Calculated properties

With r2SCAN meta-GGA, we obtain for BaNd2ZnS5 (I4/mcm) (remark: 4f levels left out) a theoretical energy band gap of 1.6 eV. With DFT-LDA, we obtain for Zr3IrCu2Al3 (P-62m) (at 12 GPa) a theoretical energy band gap of 0.0 eV. With r²SCAN+rVV10, we obtain for CdGeBi₂ (No. 122) a mean Bader charge on cadmium atoms of 0.24 e, a mean Bader charge on germanium atoms of -0.05 e and a mean Bader charge on bismuth atoms of -0.09 e. With r2SCAN meta-GGA, we obtain for MnFeIrGe (No. 31) a mean Bader charge on manganese atoms of 0.75 e, a mean Bader charge on iron atoms of 0.27 e, a mean Bader charge on iridium atoms of -1.21 e and a mean Bader charge on germanium atoms of 0.19 e. With r²SCAN+rVV10, we obtain for Na3Sr3Sb2As (P-62m) a V_zz at the Na nucleus of 0.40 ×10²¹ V/m², a η_Q(Na) of 0.94, a Na NQCC (absolute value) of 1.01 MHz, a highest NQR transition frequency for Na of 0.574 MHz, a V_zz at the Sr nucleus of 4.13 ×10²¹ V/m² and a η_Q(Sr) of 0.15. Calculations on Sr₂MgSbO₆ (No. 225) with r2SCAN meta-GGA yield an imaginary part of the interband dielectric function at 0.5 eV of 8.5, an imaginary part of the interband dielectric function at 0.75 eV of 3.9, an imaginary part of the interband dielectric function at 1 eV of 1.8, an imaginary part of the interband dielectric function at 1.25 eV of 1.3, an imaginary part of the interband dielectric function at 1.5 eV of 1.7 and an imaginary part of the interband dielectric function at 2 eV of 0.18. With r2SCAN meta-GGA, we obtain for CuNiPdSe₄ (No. 74) a magnetic moment of 0.1 μB/atom. Calculations on the BST50(100) [perovskite (110)]/Ca₃PN(110) interface with r²SCAN+rVV10 with HSE06 band edges yield a hole barrier from BaSrTi₂O₆ into Ca₃PN of -3.45 eV and an electron barrier from Ca₃PN into BaSrTi₂O₆ of -1.76 eV. Calculations on YMn₃Zn₉ (No. 12) with DFT (PBEsol) (remark: not the ground state) yield a V/N of 15 Å³/atom. With r2SCAN meta-GGA, we obtain for Ti₁₁CrGa₆ (No. 162) a crystallographic density D_x of 5.82 g/cm³, an energy relative to competing phases of 39 meV atom⁻¹, an E_coh of 4.42 eV per atom and a Fermi-level density of states of 0.56 per eV per atom. Calculations on Bi2MgHfO6 (R3) with r²SCAN with spin–orbit coupling yield a valence-band spin splitting of 19 meV, a SOC-induced conduction-band spin splitting of 230 meV and a spin-splitting strength α in the conduction band of 0.98 eV Å. Calculations on SiO₂-Al₂O₃-Y₂O₃ glass (22.1 mol% Al₂O₃ and 15.9 mol% Y₂O₃, balance SiO₂) with r2SCAN meta-GGA (remark: a learned potential made the glass) yield a formation energy per atom of -3.184 eV per atom. Calculations on the zirconium carbide (001)/bismuth(0001) interface with r²SCAN+rVV10 yield a reversible work per unit area to separate the interface into two free surfaces of 0.66 J m⁻², a W_adh (upper limit 2 × metal surface energy) of 0.62 J m⁻², a wetting angle of 0 degrees and an interface spacing of 2.89 Å. With HSE06 hybrid DFT, we obtain for N-diniobium pentoxide (No. 12) (under biaxial strain of -1.2% in the (001) plane) a theoretical energy band gap of 3.3 eV. In the lab, Nb2O5 (phase not stated) shows a band gap of 3.4 eV (n-type). Calculations on CrMoO₄F (No. 129) with r²SCAN+U yield an electron occupation of the 2p subshell per fluorine atom of 5.6 and a F 2p-band center vs. VBM (occupied states) of -4.20 eV. Calculations on EuAuIn (No. 62) with r2SCAN meta-GGA yield a V/N of 25 Å³/atom. Experiment gives it a volume of 25.03 Å³/atom (diffraction). Calculations on amorphous Hf62Si38 oxynitride with 27% N with r²SCAN+rVV10 (remark: a learned potential made the glass) yield a mass density ρ_m of 7.13 g/cm³. With r2SCAN meta-GGA, we obtain for Ni₂MnTe₃ (No. 12) a shortest Ni–Te bond length of 2.47 Å and a shortest Ni–Mn bond length of 2.70 Å. Calculations on Na2CrF4 (P21/c) with r²SCAN+U yield an average spin moment per Cr atom including induced moments of 4 Bohr magnetons. Calculations on HfZr₂S₆ (No. 12) with r²SCAN+rVV10 yield a formation energy relative to the convex hull of 1 meV atom⁻¹, an E_coh of 5.92 eV per atom, a crystallographic density D_x of 4.50 g/cm³ and a ΔH_f (incl. SOC) of -1.798 eV per atom. With r2SCAN meta-GGA, we obtain for Pt₂Si₃ (No. 194) a frequency-pressure slope of the highest phonon mode of 3.6 cm-1/GPa, a mode Grüneisen parameter of the highest-frequency phonon of 1.83, a min. Grüneisen γ (modes ≥ 50 cm-1) of 1.6 and a bulk modulus (K) of 179 GPa. Calculations on SrRhIrGe₂ (No. 129) with r2SCAN meta-GGA yield a V_zz at the Sr nucleus of 1.94 ×10²¹ V/m², a η_Q(Sr) of 0.00, a Sr NQCC (absolute value) of 14.3 MHz, a highest NQR transition frequency for Sr of 2.39 MHz and a η_Q(Rh) of 0.00. Calculations on SrPt₂In₃ (No. 63) with r2SCAN meta-GGA yield a mean Bader charge on strontium atoms of 1.36 e, a mean Bader charge on platinum atoms of -1.13 e and a mean Bader charge on indium atoms of 0.30 e. With r2SCAN meta-GGA, we obtain for Sr2PtInO6 (P21/c) an electron occupation of the 2p subshell per oxygen atom of 5.0 and a mean energy of the filled oxygen 2p states measured from the Fermi level of -2.53 eV.